DFT results

DFT-r2SCAN run on Rb₄La₄Ta₆ReSbO₂₈ (1 1 1̄) surface (Cm) (remark: may be polar) finished: surface energy = 0.79 J/m2
DFT-HSE06 run on TiV₅Cr₂ (I4/mmm) finished: density of states within about 0.2 eV of the Fermi level = 1.072 states/eV per atom
r2SCAN with HSE06 band edges run on Ba₃ZnNb₂O₉ (barium zinc niobate) (P3̄m1), antisite Zn on the Ba sublattice (Zn_Ba), 2d (1/3, 2/3, z) with z = 0.34 (remark: further charges may be stable) finished: transition level above valence band (+3/+2) = 0.72 eV, transition level below conduction band (+3/+2) = 3.63 eV, transition level above valence band (+2/0) = 0.80 eV, transition level below conduction band (+2/0) = 3.55 eV
r2SCAN+rVV10 run on Fr₄KCl₅ (Immm) finished: distance to the next valence band = 0.00 eV
DFT-r2SCAN run on Ra₂Cu₂O₃ (C2/m) finished: electron density of states mass = 0.85 m_e, effective density of conduction states at 300 K = 2e+19 per cm³, distance to the next conduction band = 1.00 eV, hole mass = 6.4 m_e, hole density of states mass = 16 m_e, effective density of valence states at 300 K = 1.6e+21 per cm³
r2SCAN with HSE06 band edges run on CdZnS₂ (P4̄m2), Cd vacancy (V_Cd), Δμ at the growth limit of lowest defect ΔHf (remark: further charges may be stable) finished: formation energy with Fermi level at valence band top (charge +4) = 1.79 eV, formation energy with Fermi level at valence band top (charge +2) = 1.19 eV, formation energy with Fermi level at valence band top (charge 0) = 2.42 eV, formation energy with Fermi level at valence band top (charge -1) = 3.16 eV, formation energy with Fermi level at valence band top (charge -2) = 4.34 eV
DFT-PBEsol run on AuCuF₆ (0 1 0) surface (P2₁/c), 13.8 Å slab finished: mean distance to the nearest neighbour = 1.903 Å, distance between the film's outermost nuclei = 13.54 Å, shortest distance between two atoms = 1.729 Å
DFT-r2SCAN run on Ca₃Pd₃Zn (Cmcm) finished: reflectance (450 nm) = 42 %, reflectance (550 nm) = 51 %, reflectance (633 nm) = 59 %, reflectance (650 nm) = 61 %
r2SCAN+rVV10 run on LaRhBi2 (P4/nmm) (remark: the magnetic order is undecided) finished: magnetic moment = 0.11 μB/atom
DFT-r2SCAN run on Pd₅Cu₄ (I4/mmm) finished: formation energy = -0.09 eV/atom
r2SCAN+rVV10 run on AsPS₃ (Ima2) finished: formation energy = -0.07 eV/atom
DFT-r2SCAN run on Mg2NbPd3 (P4/mmm) finished: density of states within about 0.2 eV of the Fermi level = 0.416 states/eV per atom, Drude plasma energy (mean over directions) = 5.179 eV, Drude plasma energy (in the basal plane) = 5.109 eV, Drude plasma energy (along c) = 5.317 eV, resistivity times mean free path, ρλ (mean over directions) = 12.60 10⁻¹⁶ Ω m², resistivity times mean free path, ρλ (in the basal plane) = 12.42 10⁻¹⁶ Ω m²
DFT-r2SCAN run on La₂Pt₂O₇ (Fd3̄m), temp. 300 K finished: frequency below which heat is carried in 100 nm grains (50%) = 83 cm-1, frequency below which heat is carried in 100 nm grains (90%) = 235 cm-1
DFT (LDA) run on WRuCoAl9 (R3) finished: magnetic moment = 0.09 μB/atom
DFT-PBEsol run on Cs3KAu2AsP (Pm), -2% biaxial strain in the (001) plane finished: volume = 32.4 Å³/atom
r2SCAN with HSE06 band edges run on Ba₂ZnN₂ (I4/mmm), Ba-site K (K_Ba), Δμ at the growth limit of lowest defect ΔHf (remark: further charges may be stable) finished: formation energy with Fermi level at valence band top (charge -1) = 2.22 eV
DFT-r2SCAN run on Tc₅Si₃ (I4/mcm) finished: highest phonon frequency = 535 cm-1, mean phonon frequency = 230 cm-1, Debye temperature of the mean phonon frequency = 442 K, widest phonon gap = 0 cm-1, zero point energy = 42.8 meV/atom, isochoric specific heat at 298 K = 0.309 J/(g K)
DFT-r2SCAN run on Nb₂CS MAX phase (P6₃/mmc) finished: mean on site force constant (Nb) = 210 N/m, mean on site force constant (C) = 229 N/m, mean on site force constant (S) = 156 N/m
DFT-PBEsol run on Pb2FeO2F2 (I4/mmm) finished: lowest optical phonon at the zone centre (negative if imaginary) = 52.70 cm⁻¹
DFT-r2SCAN run on LiNpVO₆ (P1̄) finished: energy above hull = 0.0 meV/atom, cohesive energy = 5.82 eV/atom, density = 4.99 g/cm³, formation energy with spin-orbit coupling = -2.767 eV/atom
r2SCAN+rVV10 run on SrUP₂S₈ (P4₂/mbc), temp. 300 K finished: lattice thermal conductivity = 1.7 W/(m K), isotopically pure lattice thermal conductivity = 1.7 W/(m K), lattice thermal conductivity in 100 nm grains = 0.99 W/(m K), lattice thermal diffusivity = 1.1 mm²/s, isochoric heat capacity = 1.48 MJ/(m³ K), heat capacity weighted anharmonic linewidth percent of frequency = 2.1
DFT-r2SCAN run on Nd₂O₃ (neodymium oxide) (Ia3̄) finished: volume = 17.3 Å³/atom [experimental value: volume 16.97 Å³/atom (diffraction)]
r2SCAN+U shifted to the HSE06 gap run on MnRhPuO₆ (C2/c) finished: refractive index at 589 nm (at 10° from c) = 2.73, refractive index at 589 nm (nearly perpendicular to the bc plane) = 2.96, refractive index at 589 nm (along b) = 3.82
DFT-r2SCAN run on CaRuIr₂Ga₄ (R3̄m) finished: colour CIELAB (L*) = 76, colour CIELAB (a*) = -1, colour CIELAB (b*) = 1, colour CIELAB (C*) = 1
r2SCAN+U run on LaZnFe₂O₆ (Pm) finished: mean Bader charge (La) = 2.17 e, mean Bader charge (Zn) = 1.34 e, mean Bader charge (Fe) = 1.93 e, mean Bader charge (O) = -1.23 e
DFT-HSE06 run on half-Heusler NbRhSn, under uniaxial strain of +0.75% in the [111] direction finished: computed smallest direct gap = 1.523 eV
r2SCAN+U run on Ti₃VO₈ (C222) finished: volume = 11.5 Å³/atom
r2SCAN+rVV10 run on NaPbVO4 (P21/m) finished: energy above hull = 41 meV/atom, cohesive energy = 5.11 eV/atom, density = 5.37 g/cm³, formation energy with spin-orbit coupling = -2.124 eV/atom
DFT-r2SCAN run on LaV₃O₉ (C222₁) finished: gap slope with pressure = 6.5 meV/GPa, computed gap slope with log volume = -0.24 eV, computed least direct gap slope with log volume = -0.49 eV, hydrostatic bulk modulus = 36.7 GPa
DFT-r2SCAN run on V2W2Al (C2/m) finished: states at Fermi level with spin-orbit coupling = 0.58 per eV per atom, cohesive energy with spin-orbit coupling = 5.71 eV/atom
DFT-r2SCAN run on Sc₆TiRh₅ (Cmmm) finished: states at the Fermi level = 0.37 per eV per atom
DFT-PBEsol run on Ta₃MoW₂Al₂ (I4mm) finished: formation energy = -0.06 eV/atom